Calculated properties

| Crystal | Symmetry | System | experimental value | Theory | Remark | Result |
|---|---|---|---|---|---|---|
| In3AlAsSb3 | No. 6 | - | - | r2SCAN | - | lowest ω_opt(Γ) (< 0 if imaginary) 32.99 cm⁻¹ |
| Lu2GeO5 | Pnma | - | - | r2SCAN | - | 4p orbital population per Ge atom (occupied states) 1.0; DOS-weighted average of E − E_VBM over occupied Ge 4p states -4.40 eV; 2p orbital population per O atom (occupied states) 5.0; DOS-weighted average of E − E_VBM over occupied O 2p states -2.35 eV |
| HfSiPO2N3 | No. 14 | - | - | HSE06 | - | calculated smallest direct gap 4.55 eV |
| Cs2Ac2ZrSe6 | C2/m | Zr on Ac's site | - | r2SCAN+rVV10 with HSE06 band edges | further charges may be stable | zero-phonon line (ZPL) for hole capture at q = 0 2.20 eV; lattice reorganization energy λ (h⁺ capture, initial q = 0) 0.32 eV; mean phonon energy of the q → q + 1 hole-capture transition with q = 0 22 meV; lower bound to the Huang-Rhys S factor for hole capture at a centre in charge state 0 14.6; classical barrier for nonradiative hole capture in charge state 0 2.75 eV; free-to-bound emission peak (radiative hole capture, initial q = 0) 1.88 eV |
| Hf2V3Ga | No. 166 | - | - | r2SCAN | - | G 54.3 GPa; Young modulus 141 GPa; Poisson's coefficient ν 0.30; density 9.56 g/cm3; B 113 GPa; A_U 0.75 |
| AgTaO3 | Pnma | - | - | r2SCAN | has imaginary modes | frequency of the highest phonon mode 928 cm⁻¹ |
| Tl2Hg5Te8 | No. 119 | (110) face | - | r2SCAN+rVV10 | - | surface formation energy 0.4 J/m^2 |
| Ca2TeF2 | No. 139 | - | - | r2SCAN | - | energy separation between the two highest valence bands 1.68 eV |
| CaLuAgS3 | No. 12 | - | - | r2SCAN | - | volume per atom 21 Å³/atom |
| Co6Zn2CN | No. 123 | - | - | r2SCAN | - | C11 414 GPa; C12 126 GPa; C13 125 GPa; C33 408 GPa; C44 79.3 GPa; C66 83.6 GPa |
| AgPu(SO4)2 | C2/m | - | - | r2SCAN | - | magnetic moment on the plutonium atom 4.50 μB |
| 1T-SnSe2 | - | - | volume 25.74 Å³/atom (diffraction) | vdW-DF-cx | - | volume per atom 26 Å³/atom |
| Ca4O3F2 | No. 12 | - | - | r2SCAN | - | ω_LO,max 566 cm⁻¹ |
| La2Pt3Ga4Sn | No. 115 | - | - | r2SCAN | - | real relative permittivity (n² − k²) at 633 nm -3.3; imaginary part of the dielectric function at 633 nm 18 |
| amorphous Al2O3-SiO2-HfO2-La2O3 (29 mol% SiO2, 26.1 mol% HfO2 and 8.7 mol% La2O3, balance Al2O3) | - | - | - | r2SCAN+rVV10 | a learned potential made the glass | density 4.87 g/cm3 |
| CaHgPH | No. 166 | - | - | MACE-MPA-0+D3(BJ) (machine-learned potential) | - | elastic tensor component C44 37.78 GPa; Poisson's ratio ν_H in the Hill approximation 0.227; longitudinal sound velocity v_l (polycrystalline) 3.985 km s⁻¹; v_t (polycrystal) 2.367 km s⁻¹; Debye characteristic temperature from elastic data 296.2 K |
| MgSO3 | No. 14 | - | - | r2SCAN | - | average QTAIM atomic volume of Mg 5.1 Å³; average QTAIM atomic volume of S 13.0 Å³; average QTAIM atomic volume of O 14.8 Å³ |
| CuZn2IrO6 | No. 14 | - | - | r2SCAN+U | - | Bader partial charge averaged over Cu sites 1.23 e; Bader partial charge averaged over Zn sites 1.39 e; Bader partial charge averaged over Ir sites 2.25 e; Bader partial charge averaged over O sites -1.04 e |
| LaPtCu2Ga2 | No. 65 | - | - | r2SCAN | - | unscreened free-electron (Drude) plasma energy 5.31 eV; minimum principal-axis bare plasma energy ħω_p,min 4.60 eV; first (lowest) plasmon energy 13.84 eV; negative of the ratio of the real to the imaginary part of the permittivity at 633 nm 0.37; solar absorptance of an opaque sample 38 %; visible transmittance T_vis at a film thickness of 10 nm 34 % |
| LaYAl2 | No. 123 | - | - | r2SCAN+SOC | - | electronic DOS in a window of about ±0.2 eV centered on the Fermi energy 0.407 states/eV per atom |
| YMnPt6 | No. 123 | Zn_Pt (next to 4 Mn and 8 Pt), 1/24 substitution | - | r2SCAN | - | unit cell dimension a 4.023 Å; lattice parameter c 7.951 Å; mean distance between the dopant and its 12 nearest neighbours 2.765 Å; relative change in mean atomic volume -0.203 % |
| Ta2Nb5Co6 | R-3m | - | - | r2SCAN | - | 5d orbital population per Ta atom (occupied states) 4.1; DOS-weighted average of E − E_F over occupied Ta 5d states -2.36 eV; 4d orbital population per Nb atom (occupied states) 4.3; DOS-weighted average of E − E_F over occupied Nb 4d states -2.33 eV; 3d orbital population per Co atom (occupied states) 7.8; DOS-weighted average of E − E_F over occupied Co 3d states -2.31 eV |
| NbMo3B4 | No. 38 | - | - | r2SCAN | - | 4d orbital population per Nb atom (occupied states) 4.1; DOS-weighted average of E − E_F over occupied Nb 4d states -3.70 eV; 4d orbital population per Mo atom (occupied states) 5.1; DOS-weighted average of E − E_F over occupied Mo 4d states -3.63 eV; 2p orbital population per B atom (occupied states) 2.4; DOS-weighted average of E − E_F over occupied B 2p states -5.19 eV |
| NiAs-type TiS | - | In_Ti, 1/18 substitution | - | r2SCAN | - | unit cell dimension a 3.285 Å; lattice parameter c 6.497 Å; mean distance between the dopant and its 6 nearest neighbours 2.669 Å; relative change in mean atomic volume 2.373 % |
| Mg3TeO6 | No. 33 | - | Mg3TeO6 (R-3): density 4.45 g/cm³ (single crystal, X-ray density, X-ray diffraction) | r2SCAN | - | density 4.45 g/cm3; formation energy with respect to competing phases 28 meV atom⁻¹; cohesive energy per atom 4.75 eV atom⁻¹ |
| Mn3Fe2Sn(PO4)6 | No. 1 | - | - | r2SCAN+U | - | E_hull 70 meV atom⁻¹; density 3.66 g/cm3; ΔH_f (incl. SOC) -2.225 eV atom⁻¹ |
| K3Ba2NpS6 | C2/m | - | - | r2SCAN+rVV10 | - | electron effective mass m_n* (density of states) 8.5 m₀; effective density of states at the conduction band edge at 300 K 6.3e+20 cm^-3; spacing of the two lowest conduction bands in the spin channel of the CBM 0.00 eV; effective mass of a hole (m*_h) 11 m₀; hole density-of-states effective mass 8.4 m₀; 300 K effective density of valence-band states N_V 6.2e+20 cm^-3 |
| LaIn(PO4)2 | No. 147 | - | - | r2SCAN | - | modulus of the indium nuclear quadrupole coupling e²Qq/h 146 MHz; highest-frequency In NQR line 24.4 MHz; main component V_zz of the EFG tensor at P -1.17 ×10²¹ V/m²; asymmetry parameter of the electric field gradient at P 0.00 |
| Li4CaP2 | No. 166 | - | - | r2SCAN | - | incompressibility 47 GPa |
| Sc2MgNbC | No. 123 | - | - | r2SCAN | - | reflectance trough wavelength 440 nm; dip reflectance 40 % |
| Fm-3m Rh(100) on I41/amd TiO2(112) | - | - | - | r2SCAN+rVV10 | - | minimum distance across the interface d_min 2.02 Å; interfacial dipole shift -0.421 eV |
| interface between amorphous Al0.7Ta0.3O1.8 and 1L-MoTe2 | - | - | - | r2SCAN with hybrid band edges | a learned potential made the glass; this method failed its lab check | valence-band offset ΔE_v (barrier for holes from the semiconductor into the insulator) 4.007 eV |